Calculated properties

CsCuHgF6 (Imma) was studied in DFT-r2SCAN, where its largest magnetic moment from the spin density integrated over an atomic sphere equals 1.15 Bohr magnetons, its splitting between spin-up and spin-down bands averaged over the top 1 eV of filled states equals 0.029 eV, its avg. spin splitting (CBM to CBM + 1 eV) equals 0.013 eV and its energy difference E_non-AM − E_AM between the most stable non-altermagnetic and altermagnetic orders equals 1.4 meV per magnetic atom. PbEuTeO₆ (P312, no. 149) was studied in DFT-r2SCAN, where its largest magnetic moment from the spin density integrated over an atomic sphere equals 6.45 Bohr magnetons. Tl₄ScPu₃S₈ (R3̄m, no. 166) was studied in r2SCAN+rVV10, where its largest magnetic moment from the spin density integrated over an atomic sphere equals 4.70 Bohr magnetons. Within DFT-r2SCAN, Ti₄VZn (C2/m, no. 12) is found to have a largest magnetic moment from the spin density integrated over an atomic sphere of 2.14 Bohr magnetons. Bi₅Ir₂O₁₂ (C2/m, no. 12) was studied in DFT-r2SCAN, where its largest magnetic moment from the spin density integrated over an atomic sphere equals 0.25 Bohr magnetons. BaRuCl₆ (C2/c, no. 15) was studied in r2SCAN+rVV10, where its largest magnetic moment from the spin density integrated over an atomic sphere equals 1.29 Bohr magnetons and its energy difference E_non-AM − E_AM between the most stable non-altermagnetic and altermagnetic orders equals -8.6 meV per magnetic atom. Within r2SCAN+U, quadruple perovskite LaCu₃Fe₄O₁₂ is found to have a largest magnetic moment from the spin density integrated over an atomic sphere of 3.92 Bohr magnetons and an energy difference E_non-AM − E_AM between the most stable non-altermagnetic and altermagnetic orders of -52 meV per magnetic atom. Measurements on it find an ordered moment of 4.03 μB (for Fe, 50 K, neutron powder diffraction). PuH₂Br (R3̄m, no. 166) was studied in r2SCAN+rVV10, where its largest magnetic moment from the spin density integrated over an atomic sphere equals 4.24 Bohr magnetons. La2Co3ZnGe4 (P-4m2) was studied in DFT-r2SCAN, where its largest magnetic moment from the spin density integrated over an atomic sphere equals 1.81 Bohr magnetons. YCo2RhB2 (Cmmm) was studied in DFT-r2SCAN, where its largest magnetic moment from the spin density integrated over an atomic sphere equals 0.72 Bohr magnetons and its energy difference E_non-AM − E_AM between the most stable non-altermagnetic and altermagnetic orders equals -12 meV per magnetic atom. Ti₅Pt₄Ga (P4/mmm, no. 123) was studied in DFT-r2SCAN, where its largest magnetic moment from the spin density integrated over an atomic sphere equals 0.74 Bohr magnetons. Within r2SCAN+rVV10, NaRuOBr₄ (C2/m, no. 12) is found to have a largest magnetic moment from the spin density integrated over an atomic sphere of 0.28 Bohr magnetons.